Simulation summary

* rhombohedral Au1 Mg2 Pd4 Te1 (space group R-3m, #166): r²SCAN calculated band gap 0.00 eV
* HfTaPt4 (space group Cmmm): TM calculated band gap 0.00 eV
* orthorhombic Bi2 Np1 O8 Y1 (space group Cmmm, #65): HSE calculated band gap 1.63 eV
* w-BN (space group P63mc): DD-RSH-CAM calculated band gap 7.37 eV; vs experimental value: BN (phase not stated): band gap = 5.9 eV (298 K)
* trigonal F6 Li1 Rb1 Zn1 (space group P312, #149): LAK calculated band gap 0.00 eV
* orthorhombic F2 Fr5 Nb1 O4 (space group Amm2, #38): HSE calculated band gap 4.53 eV
* trigonal F6 Fe1 Li1 Ra1 (space group P312, #149): HSE calculated band gap 5.37 eV
* beta-bismuth tantalate: DD-RSH-CAM with spin-orbit coupling calculated band gap 4.50 eV; vs experimental value: band gap = 3.06 eV (powder, UV-vis diffuse reflectance)
* triclinic C1 Ge1 N2 O4 Pr2 (space group P-1, #2): r²SCAN (remark: 4f levels left out) calculated band gap 3.98 eV
* tetragonal C2 Ge7 Sn1 (space group I-4m2, #119): HISS calculated band gap 0.00 eV
* monoclinic Hg1 K1 S3 Sb1 (space group C2/c, #15): HSE calculated band gap 2.56 eV
* hexagonal S1 Se1 W1 (space group P-6m2, #187), +2.4% shear strain between [1-100] and [0001]: DD-r2SCANH calculated band gap 1.41 eV; vs experimental value: S1 Se1 W1 (P3m1): optical gap = 1.9 eV (film, 1 layer, 0 K, photoluminescence)
* tetragonal Ce1 Co1 O4 Rb2 (space group I-4, #82): HSE calculated band gap 2.77 eV
* monoclinic C1 Fe2 Si2 Tb2 (space group C2/m, #12): HSE calculated band gap 0.00 eV
* Hf5TiC2N4 (space group C2/m): DFT-LDA calculated band gap 0.00 eV
* MnCl4 (space group P2/c): HSE calculated band gap 1.61 eV
* monoclinic C8H14ClN3O4S (space group P21, #4): HSE calculated band gap 4.16 eV
* monoclinic Ag1 Cu1 Fe1 O4 (space group C2/m, #12): HSE calculated band gap 0.93 eV
* tetragonal palladium (space group I4/mmm, #139): HSE calculated band gap 0.00 eV; vs experimental value: Pd (phase not stated): band gap = 0 eV (a metal, no gap)
* monoclinic Cl6 Ni1 Pu1 (space group C2/m, #12): HSE calculated band gap 2.50 eV
* tetragonal Np1 O6 Sc1 Ti1 (space group P42nm, #102): r²SCAN calculated band gap 1.01 eV
* rhombohedral Al4 As3 Sb1 (space group R3m, #160), -1% uniaxial strain along [0001]: N12 calculated band gap 0.71 eV
* tetragonal silver aluminum sulfide (space group P-4m2, #115): DFT-LDA calculated band gap 1.58 eV; vs experimental value: AgAlS2 (chalcopyrite, I-42d): band gap = 3.13 eV
* monoclinic Pt1 Si4 Ti1 Zr2 (space group Pm, #6), on the lattice of Zr2TiNiSi4: AM05 calculated band gap 0.00 eV